Calculated properties

Compound, Symmetry, Case, Method, Remark, Result, measured
Na3GeTaSi3O12, Cc, -, a fit to the RPA's screening (on r2SCAN's bands), -, screening wavenumber 1.35 Å⁻¹, -
hexagonal Cr2CSn, P6_3/mmc, at the lattice parameters of V2CSn, r²SCAN, -, net magnetization 1.2 μB/atom, -
Rb2WClF6, P1, -, r2SCAN+U, -, average Bader charge of Rb 0.91 e; average Bader charge of W 3.19 e; average Bader charge of Cl -0.83 e; average Bader charge of F -0.70 e, -
trigonal ULiCsCl6, P312, -, r2SCAN+U, -, U-site μ_spin magnitude (incl. SOC) 1.77 Bohr magnetons; net spin magnetisation including spin-orbit coupling 1.90 μB per formula unit, -
cubic Sc2CaSe4, Fd-3m, -, r2SCAN+rVV10, -, conduction-band effective mass 0.70 m0, -
6H-RuBaO3, -, -, optPBE-vdW, -, density of states within about 0.4 eV of the Fermi energy 0.700 states/eV per atom, -
monoclinic Mo2BiO7, P2/c, -, r²SCAN, -, volume 13 Å³ per atom, -
tetragonal Al4NP2Sb, P-4m2, +1.6% (110) biaxial strain, HSE, without LO-TO splitting, highest-frequency Γ mode without LO–TO splitting 501 cm^-1, -
silver hollandite (Mn4AgO8), -, -, r2SCAN+U, -, net magnetization 1.0 μB/atom, -
tetragonal La5CSe4, I4, -, r2SCAN+rVV10, -, dNN(La–C) 2.69 Å; dNN(La–Se) 3.00 Å, -
Li4TiO4, Cmcm, (221) surface, r²SCAN, -, surface energy 0.8 J/m2, -
monoclinic Ge2SeS3, Cm, -, r2SCAN+rVV10, -, volume 27 Å³ per atom, -
TlCaMnBr5, C2/c, -, r2SCAN+U+rVV10, -, Tl-site Vzz 13.9 ×10²¹ V/m²; η of the EFG at Tl 0.10; Ca-site Vzz -2.29 ×10²¹ V/m²; η of the EFG at Ca 0.09; magnitude of e²qQ/h at the Ca site 2.26 MHz; highest NQR transition frequency for Ca 0.483 MHz, -
alpha-Bi2Se3, -, -1% strain applied along the [11-20] axis, PET-OMat-S+D3(BJ) (machine-learned potential), -, volume 28 Å³ per atom, unstrained Bi2Se3 (R-3m): volume 28.38 Å³/atom (diffraction)
A-type La2O3, -, N(O)-N(O) complex, HSE, the host may rearrange around N_O(+2); the host may rearrange around N_O(+1); a level of N_O–N_O may be missing, "pair binding energy ((N(O)–N(O))••• from N(O)• + N(O)••, energy cost of separating the pair) 4.04 eV", -
Y2AuAl8, P4/mmm, -, r²SCAN, -, interband part of Im ε(ω) at a photon energy of 0.5 eV 44; interband part of Im ε(ω) at a photon energy of 0.75 eV 38; interband part of Im ε(ω) at a photon energy of 1 eV 26; interband part of Im ε(ω) at a photon energy of 1.25 eV 25; interband part of Im ε(ω) at a photon energy of 1.5 eV 24; interband part of Im ε(ω) at a photon energy of 2 eV 23, -
rhombohedral ScK2CsCl6, R3, -, r2SCAN+rVV10, -, magnitude of e²qQ/h at the Sc site 0.825 MHz; highest NQR transition frequency for Sc 0.177 MHz, -
orthorhombic WSc3N5, Pnma, -, r²SCAN, -, ρ 6.00 g/cm3; atomisation energy per atom 6.21 eV/atom, -
rhombohedral Cd5PbS6, R3, -, DFT-LDA, doubtful: it includes the strain energy of another functional's geometry, ΔEf -0.6 eV/atom, -
rhombohedral Pt7Na3B2 (0001), R-3m, -, r²SCAN, -, surface energy 1.1 J/m2, -
monoclinic TiAl2SrO6, C2/c, -, r²SCAN, -, E(VB) − E(VB−1) 0.00 eV, -
tetragonal Nb4Ta3, I4/mmm, -, PET-OMat-S (machine-learned potential), -, elastic stiffness constant C44 5.88 GPa; Poisson's ratio (Voigt–Reuss–Hill average) 0.461; polycrystalline longitudinal sound velocity 4.049 km s⁻¹; transverse sound velocity vt of the polycrystalline aggregate 1.095 km s⁻¹; Debye temperature ΘD from the average sound velocity 141.2 K, -
"a-La–Hf–Zr–O (16.6 at.% La, 13.4 at.% Hf, 6.1 at.% Zr and 63.9 at.% O)", -, -, r2SCAN+rVV10, a learned potential made the glass, mass density 7.27 g/cm3, -
monoclinic TiCe2K3Se6, C2/m, -, r2SCAN+rVV10, -, μ0M 0.10 T, -
monoclinic InBeKF4, P2_1/m, -, r2SCAN+rVV10, -, K-site Vzz -2.31 ×10²¹ V/m²; η of the EFG at K 0.54; magnitude of e²qQ/h at the K site 3.36 MHz; highest NQR transition frequency for K 1.76 MHz; Be-site Vzz 0.22 ×10²¹ V/m²; η of the EFG at Be 0.81, -
hexagonal Al3AgMg2, P6_3/mmc, -, r²SCAN, -, resistivity–mean free path product along the worst axis 20.7 ×10⁻¹⁶ Ω m², -
Ag2BiSbTe4, I-4m2, -, r2SCAN+rVV10, -, Re εr at 633 nm wavelength -0.13; imaginary permittivity ε″ at 633 nm 28, -
cubic Ta6Ca4O19, I23, -, r²SCAN, signs depend on the cell's orientation, electronic EO coefficient r41^el 0.49 pm/V, -
tetragonal Ga3Zn4AuBa2, P-4m2, -, r²SCAN, -, barium 5d density of states at the Fermi energy per eV per barium atom 0.58; gold 5d density of states at the Fermi energy per eV per gold atom 0.064; zinc 3d density of states at the Fermi energy per eV per zinc atom 0.012; gallium 4s density of states at the Fermi energy per eV per gallium atom 0.037; gallium 4p density of states at the Fermi energy per eV per gallium atom 0.61, -
K2SnAs2Se6, P-3, -, r2SCAN+rVV10, -, single-crystal elastic constant C11 67.6 GPa; single-crystal elastic constant C12 34.3 GPa; single-crystal elastic constant C13 10.5 GPa; single-crystal elastic constant C33 38.0 GPa; single-crystal elastic constant C44 11.2 GPa; single-crystal elastic constant C14 1.1 GPa, -
Nb2PdSi2, Immm, +0.75% uniaxial strain along [100], r2SCAN-L, -, calculated electronic band gap 0.0 eV, -
Sr2ScNbO6, Fm-3m, -, GGA-PBEsol, -, ΔEf -3.2 eV/atom, -